Computed values

With r2SCAN + SOC, we obtain for C28H30MnN6O8S2 [P-1] a net spin magnetization of 0.08 T. With r²SCAN, we obtain for Gd2Co2Hg [Cmmm] a N(EF) with SOC of 0.67 per eV per atom. Calculations on disodium disulfide [Cmce, #64] (sheared by +1.5% between the [100] and [010] axes) with PBE0 yield a calculated minimum direct band gap of 3.817 eV. Calculations on sodium tetrafluoroscandate [P31, #144] with r²SCAN yield a shear modulus of 34.5 GPa, an elastic modulus (E) of 88.2 GPa, a Poisson's ratio of 0.28, a crystallographic density Dx of 3.21 g/cm3, a bulk modulus (K) of 65.7 GPa and an AU of 0.02. With r²SCAN, we obtain for LaRh2Zn3 [P6/mmm, #191] a density of states at the Fermi level of 0.49 per eV per atom. Calculations on B6Fe21Mn2 [Fm-3m, #225] with r²SCAN yield a crystallographic density Dx of 7.35 g/cm3, an energy above the lowest-energy combination of other phases of 52 meV atom⁻¹, a cohesive energy Ec of 5.00 eV/atom and a total DOS at the Fermi energy of 0.69 per eV per atom. With GGA-PBEsol, we obtain for TiMoN [P4/nmm] a lowest ω_opt(Γ) (< 0 if imaginary) of 136.4 cm-1. With r2SCAN+rVV10, we obtain for the (10-10) surface of Pr3Sb5Ti [P63/mcm, #193] (top layer Pr, then Sb) a perpendicular relaxation of the outermost praseodymium atoms away from the slab's central plane of -0.30 Å. With r2SCAN+U, we obtain for F12Fr2Mo3Na [R-3m, #166] an effective density of states in the valence band at 300 K of 7.4e+20 cm^-3 and a splitting between the top valence band and the next same-spin band of 0.00 eV. Calculations on ZrS [P4/nmm] (-1.6% biaxial strain in the (110) plane) with PET-OMat-S (machine-learned potential) yield an average volume per atom of 17.6 Å³/atom. In the lab, unstrained ZrS (P4/nmm) shows a volume of 19.88 Å³/atom (diffraction). Calculations on BrF2Na [R-3m, #166] (pressurized to 15 GPa) with r²SCAN yield an average volume per atom of 13.9 Å³/atom. With r2SCAN+rVV10, we obtain for C22H4F8O2 [P-1] an elastic modulus c44 of 8.4 GPa, an elastic modulus c55 of 14.1 GPa, an elastic modulus c66 of 10.7 GPa, an elastic modulus c14 of -1.2 GPa, an elastic modulus c15 of 2.8 GPa and an elastic modulus c16 of -5.7 GPa. Calculations on Cu3S2TaTe2 [Cmm2, #35] (ε_[010] = -1.5%, uniaxial) with r²SCAN (remark: without LO-TO splitting) yield a top zone-centre optical mode of 408 cm-1. Calculations on Al2MnRu [P4/mmm, #123] with r²SCAN (remark: metallic, and in good metals electrons carry most of the heat) yield a K/μ of 1.40, a longitudinal sound velocity vL of 6.79 km s⁻¹, a sound velocity vT (shear mode) of 4.11 km s⁻¹, a vm of 4.54 km s⁻¹, a characteristic Debye temperature Θ of 566 K and a minimum lattice thermal conductivity of 1.5 W m-1 K-1. Calculations on N6Sr [Fddd, #70] (pressurized to 7.5 GPa) with HSE yield a unit-cell edge length a of 5.934 Å, a unit-cell parameter b of 11.41 Å, a lattice constant c of 10.84 Å, a crystallographic density Dx of 3.107 g/cm3, an average nearest-neighbor distance ⟨dNN⟩ of 1.357 Å and a shortest Sr nearest-neighbour distance of 2.552 Å. Experiment gives N6Sr (Fddd) at ambient pressure a density of 2.73 g/cm³. Experiment gives N6Sr (Fddd) a = 6.12, b = 11.546, c = 11.826 Å (single crystal, single-crystal X-ray diffraction, on the paper's own axes). Calculations on p-type carriers in calcium hydrogen difluoride [Fddd, #70] with r2SCAN + SOC (remark: The holes are so heavy that they may hop rather than move in bands, which the calculation assumes) yield a S (900 K, doping 1e+18 cm⁻³) of 899 uV/K, a S (900 K, doping 1e+19 cm⁻³) of 701 uV/K, a S (900 K, doping 1e+20 cm⁻³) of 502 uV/K and a S (900 K, doping 1e+21 cm⁻³) of 306 uV/K.